Calculated properties

Experiment gives Cr3C2 (Pnma) a bulk modulus of 292 GPa (powder, synchrotron XRD in a diamond anvil cell to 44.5 GPa). Calculations on tongbaite (trichromium dicarbide) with r²SCAN yield a bulk elastic modulus of 233 GPa.

Calculations on AgGaInMg in Cm, #8 with MACE-MPA-0 (machine-learned potential) yield a bulk elastic modulus of 46 GPa.

With r2SCAN+U, we obtain for Mg3Nb6O11 in P-3m1 a bulk elastic modulus of 197 GPa.

With r²SCAN, we obtain for Ga2Ni3Pt2 in C2/m, #12 a bulk elastic modulus of 192 GPa.

With r²SCAN, we obtain for GaPtRuSc in F-43m, #216 a bulk elastic modulus of 188 GPa.

Calculations on Lu11O24Y5 in C2, #5 with r²SCAN yield a bulk elastic modulus of 160 GPa.

Calculations on Al2Pt2Y in I4/mmm, #139 with r²SCAN yield a bulk elastic modulus of 136 GPa.

Calculations on AgAl4Ca2Zn3 in P-4m2, #115 with r²SCAN yield a bulk elastic modulus of 66 GPa.

Calculations on PtCo3 in Pm-3m with PET-OMat-S (machine-learned potential) yield a bulk elastic modulus of 118 GPa.

With r²SCAN, we obtain for AuPtW in P4/nmm, #129 a bulk elastic modulus of 222 GPa.

With PBEsol, we obtain for Cd2SeTe4Zn3 in R3m, #160 a bulk elastic modulus of 48 GPa.

With r2SCAN+U, we obtain for Li2Mn2O7Si2 in Ama2, #40 a bulk elastic modulus of 103 GPa.

Calculations on As4Ga2SiZn in I-42m, #121 with r²SCAN yield a bulk elastic modulus of 75 GPa.

Calculations on Mg3Pt6Co2Ni in C2/m with MACE-MPA-0 (machine-learned potential) yield a bulk elastic modulus of 167 GPa.

Calculations on Al5GaO9 in C2/m, #12 with r²SCAN yield a bulk elastic modulus of 201 GPa.

With r²SCAN, we obtain for SrMn2Co2Ga2Ge2 in P4mm a bulk elastic modulus of 72 GPa.

With PBEsol, we obtain for aluminium tungstate in Pbcn, #60 a bulk elastic modulus of 54 GPa.

With r²SCAN, we obtain for AuC2GeMo4 in P-6m2, #187 a bulk elastic modulus of 226 GPa.

With r2SCAN+rVV10, we obtain for MoSTe in R3m, #160 a bulk elastic modulus of 51 GPa.

Calculations on MnV5O12 in C2 with r2SCAN+U yield a bulk elastic modulus of 64 GPa.

With r²SCAN, we obtain for Sr2TaO3N in Immm a bulk elastic modulus of 148 GPa.

Calculations on CoGe2Ni2Ti in P4mm, #99 (keeping the TiPdNi2Ge2 lattice) with PET-OMat-S (machine-learned potential) yield a bulk elastic modulus of 117 GPa.

With r2SCAN+U, we obtain for F4Li2Mn in P4_122, #91 a bulk elastic modulus of 60 GPa.

With r²SCAN, we obtain for La2S3Sc in P-3m1, #164 a bulk elastic modulus of 89 GPa.